Calculated properties

Measurements on B2 S6 Sr3 (C2/c) find a volume of 23.05 Å³/atom (diffraction). r²SCAN gives B2 S6 Sr3 (C2/c) an atomic volume of 23.4 Å³ per atom. r2SCAN+rVV10 predicts that Br2 Cd1 Cl1 K1 (P21/m) has an atomic volume of 29.7 Å³ per atom. r2SCAN+rVV10 predicts that Ge1 Sn1 Te3 (P-31m) has an atomic volume of 31.8 Å³ per atom. r2SCAN+U+rVV10 gives Rb2NaTiCl6 (C2/m) an atomic volume of 27.4 Å³ per atom. r²SCAN predicts that Al3 Mg2 Pd1 (R-3m) has an atomic volume of 17.1 Å³ per atom. r2SCAN+rVV10 predicts that Br5 Ga1 Rb4 (I4) has an atomic volume of 38.2 Å³ per atom. r²SCAN gives Al2 Ga1 Mg1 Zn1 (I4mm) an atomic volume of 18.0 Å³ per atom. r²SCAN predicts that Cr1 Hf2 Mn1 (Fm-3m) (uniaxially strained by -2% along [111]) has an atomic volume of 16.5 Å³ per atom. DFT-LDA predicts that Nb1 Ni6 Si1 (P-6m2) has an atomic volume of 10.9 Å³ per atom. In experiments on TiIr (P4/mmm), the volume is 14.74 Å³/atom (diffraction). r²SCAN gives TiIr (Cmcm) an atomic volume of 14.9 Å³ per atom. r2SCAN+rVV10 gives Ag4 Ba4 Cs1 (Pmmn) an atomic volume of 42.0 Å³ per atom. r²SCAN gives Na8CmSi6O18 (R-3m) an atomic volume of 12.8 Å³ per atom.